First-principles data

## YbLaSe$_{2}$S (space group Cmc2$_{1}$, #36), +0.75% uniaxial strain along [010]
PBEsol results
remark: 4f levels left out
harmonic mean of the directional hole effective masses: 0.491 m0
E(ε) − E(0): 0.218 meV atom⁻¹
axial stress under uniaxial loading (tensile positive): 0.401 GPa

## RhTi$_{4}$Zr (space group C2/m, #12)
r²SCAN results
remark: metallic, and in good metals electrons carry most of the heat
K/G: 2.20
speed of longitudinal sound waves: 5.75 km/s
transverse wave speed c$_{T}$: 3.06 km/s
Debye sound velocity v$_{D}$: 3.42 km/s
θ$_{Debye}$: 393 K
minimum lattice thermal conductivity κ$_{min}$: 0.99 W/m-K

## AlZr$_{3}$C (space group Pm$\bar{3}$m, #221)
N12 results
DOS within ~0.2 eV of E$_{F}$: 0.427 states/eV per atom
G$_{VRH}$: 102.8 GPa
aggregate Young's modulus Y (VRH): 250.2 GPa
elastic modulus C$_{11}$: 306.3 GPa
elastic modulus C$_{12}$: 68.12 GPa
elastic modulus C$_{44}$: 93.12 GPa

## Co$_{2}$CuFeLa$_{4}$Ge$_{8}$ (space group Cm, #8)
LDA results
DOS within ~0.4 eV of E$_{F}$: 0.594 states/eV per atom

## Al$_{2}$Li$_{5}$Ca$_{2}$ (space group P4/mmm, #123)
optPBE-vdW results
volume per atom: 23.0 Å^3/atom

## CaTiO$_{3}$ (001) covered by Ag (111)
r2SCAN+rVV10 results
remark: this method failed a lab check: a work of adhesion's change between two substrates
work of separation (WoS): 0.700 J/m²
interfacial work of adhesion (bounded above by 2γ of the metal): 0.699 J/m²
contact angle θ: 116 deg

## Ag2HgSnS4 (space group I-42m)
r2SCAN+rVV10 results
rms vibrational amplitude of silver in the c direction at 298 K: 0.224 Å
Ag RMS displacement ⊥ c at 298 K: 0.234 Å
rms vibrational amplitude of mercury in the c direction at 298 K: 0.215 Å
Hg RMS displacement ⊥ c at 298 K: 0.179 Å
rms vibrational amplitude of tin in the c direction at 298 K: 0.128 Å
Sn RMS displacement ⊥ c at 298 K: 0.113 Å

## monoclinic strontium aluminate
r²SCAN results
mean α$_{L}$ (100 K): 4.2 ppm/K
mean α$_{L}$ (200 K): 6.4 ppm/K
mean α$_{L}$ (300 K): 7.6 ppm/K
mean α$_{L}$ (400 K): 8.4 ppm/K
mean α$_{L}$ (500 K): 8.9 ppm/K
mean α$_{L}$ (700 K): 9.3 ppm/K

## Ga$_{2}$ZnSc (space group Cmcm, #63)
r²SCAN results
electric field gradient V$_{zz}$ at Sc: 1.70 ×10²¹ V/m²
EFG asymmetry (Sc): 0.93
magnitude of the Sc quadrupole coupling constant: 9.07 MHz
highest pure quadrupole resonance frequency of scandium: 1.76 MHz
electric field gradient V$_{zz}$ at Zn: -2.29 ×10²¹ V/m²
EFG asymmetry (Zn): 0.68

## Zn$_{4}$ScCa (space group F$\bar{4}$3m, #216)
r²SCAN results
electric field gradient V$_{zz}$ at Ca: 0.00 ×10²¹ V/m²
electric field gradient V$_{zz}$ at Sc: 0.00 ×10²¹ V/m²
electric field gradient V$_{zz}$ at Zn: 1.84 ×10²¹ V/m²
EFG asymmetry (Zn): 0.00
magnitude of the Zn quadrupole coupling constant: 5.42 MHz
highest pure quadrupole resonance frequency of zinc: 1.63 MHz

## In3Ga5Se5S3 (space group P3m1)
HSE06+D3(BJ) results
calculated largest energy gap near the Fermi level: 1.639 eV
calculated HOMO-LUMO gap: 1.639 eV

## amorphous Si$_{67}$N$_{23}$H$_{10}$ (2.348 g/cc)
r2SCAN+rVV10 results
remark: a learned potential made the glass
isochoric specific heat capacity from harmonic phonons at 500 K: 0.932 kJ/(kg K)
isochoric specific heat capacity from harmonic phonons at 600 K: 0.977 kJ/(kg K)

## PdZr2Te4 (space group C2/m)
r2SCAN+rVV10 results
unscreened Drude plasma frequency ħω_p: 2.05 eV
smallest eigenvalue of the unscreened plasma frequency tensor: 1.83 eV
ħω of the lowest plasmon: 17.63 eV
solar energy absorption of an opaque layer: 55 %
visible transmittance T$_{vis}$ at a film thickness of 10 nm: 37 %
width of the hyperbolic region: 0.00 eV

## ordered CeSn$_{0.75}$Si$_{0.25}$ (space group Pm, #6)
r²SCAN results
nearest-neighbour bond length d(Sn–Si): 2.83 Å
nearest-neighbour Sn–Sn distance: 2.96 Å
nearest-neighbour bond length d(Ce–Si): 3.15 Å
nearest-neighbour bond length d(Ce–Sn): 3.21 Å

## ordered MgTe$_{0.75}$S$_{0.25}$ (space group Pmn2$_{1}$, #31), F-for-S substitution
r2SCAN+rVV10 with HSE06 band edges results
number of unpaired electrons (q = +1): 0.00
number of unpaired electrons (q = 0): 1
number of unpaired electrons (q = -1): 0.00

## amorphous 42.5Al$_{2}$O$_{3}$–50.7SiO$_{2}$–6.7Sc$_{2}$O$_{3}$ (mol%)
a learned potential results
mass per unit volume: 2.725 g/cm3
atomic density (N): 78.664 atoms/nm³
mean coordination of the cations: 4.364

## BeSe2O5 (space group P-1)
r2SCAN with spin–orbit coupling results
spin splitting of the valence band: 0.00 meV
valence-band spin-splitting coefficient α: 0.00 eV Å
conduction-band spin splitting: 0.00 meV
spin-splitting parameter α of the conduction band: 0.00 eV Å

## wurtzite beryllium sulphide, +1% biaxial strain in the (0001) plane
HSE06+BSE results
remark: doubtful: the reference from which the result counts may be unsound
E$_{b}$^exc of the direct-exciton ground state: 0.315 eV

## Zn$_{5}$Cd$_{2}$S$_{5}$Te$_{2}$ (space group R3m, #160)
PET-OMat-S (machine-learned potential) results
formation enthalpy: -0.62 eV per atom

## ScBa$_{2}$P$_{2}$ (space group C2/c, #15)
PBEsol results
DOS within ~0.4 eV of E$_{F}$: 0.586 states/eV per atom

## CrInScF$_{6}$ (space group C2, #5)
r2SCAN+U results
formation enthalpy: -3.14 eV per atom

## spodiosite-type CrCa$_{2}$O$_{4}$Cl
r2SCAN+U results
average second-order on-site IFC of Ca atoms: 102 N/m
average second-order on-site IFC of Cr atoms: 748 N/m
average second-order on-site IFC of Cl atoms: 54 N/m
average second-order on-site IFC of O atoms: 235 N/m

## PtIrHfMg (space group I$\bar{4}$m2, #119)
r²SCAN results
unscreened Drude plasma frequency ħω_p: 5.22 eV
smallest eigenvalue of the unscreened plasma frequency tensor: 2.15 eV
ħω of the lowest plasmon: 14.69 eV
−Re(ε)/Im(ε) at a wavelength of 633 nm: 0.32
solar energy absorption of an opaque layer: 37 %
visible transmittance T$_{vis}$ at a film thickness of 10 nm: 31 %

## ZnGa2GeN4 (space group I-42m)
r2SCAN with independent particles and HSE06's gap, at 589 nm results
optical birefringence at λ = 589 nm (provided ħω is below the direct bandgap): 0.003
index of refraction at λ = 589 nm (if hν is below the direct bandgap): 2.30

## CdLi$_{2}$GeSe$_{4}$ (space group I$\bar{4}$2m, #121)
PET-OMat-S (machine-learned potential) results
formation enthalpy: -0.64 eV per atom

## ilmenite nickel titanium oxide (space group R$\bar{3}$, #148), on the r2SCAN+rVV10 structure
HSE06 results
remark: on the structure from r²SCAN+rVV10, of the electrons alone, at long wavelengths
index of refraction (n): 2.28
double refraction: 0.153

## Ba4La3F17 (space group P1), Ba on La's site, site 1a at 0.34 0.21 0.91
r2SCAN with HSE06 band edges results
remark: further charges may be stable; Its formation energy is below zero at every Fermi level, so either the crystal takes up this defect in bulk, or a competing phase that would limit it isn't listed
(0/-) charge transition level above the VBM: 2.38 eV
(0/-) charge transition level below the CBM: 5.89 eV

## AgYSe$_{2}$ (space group P2$_{1}$2$_{1}$2$_{1}$, #19), Sr-for-Ag substitution, in the growth that favours it most
r2SCAN with HSE06 band edges results
defect formation energy E^f for a mid-gap Fermi level: 1.48 eV

## AlIn$_{2}$Sb$_{3}$ (space group I$\bar{4}$m2, #119), at 300 K
r2SCAN+rVV10 results
wavenumber below which vibrational modes carry 50% of the heat current: 31 cm-1
wavenumber below which vibrational modes carry 90% of the heat current: 75 cm-1

## hexagonal indium zinc sulfide (space group P$\bar{3}$m1, #164)
HSE06 results
calculated direct band gap: 1.05 eV
calculated band gap with SOC: 1.01 eV
lab value: ZnIn2S4 (hexagonal, P63mc): band gap 2.4 eV (powder, UV-vis diffuse reflectance); ZnIn2S4 (phase not stated): band gap 2.2 eV

## Al$_{12}$PdLa$_{4}$ (space group Im$\bar{3}$m, #229)
r²SCAN results
free-carrier plasma frequency: 2.88 eV
√⟨v_F²⟩: 5.02 ×10⁵ m/s
product of resistivity and mean free path: 32.7 ×10⁻¹⁶ Ω m²

## PtY$_{2}$Se (space group Cmcm, #63)
r²SCAN results
elastic tensor component C$_{44}$: 45.2 GPa
elastic tensor component C$_{55}$: 64.8 GPa
elastic tensor component C$_{66}$: 26.9 GPa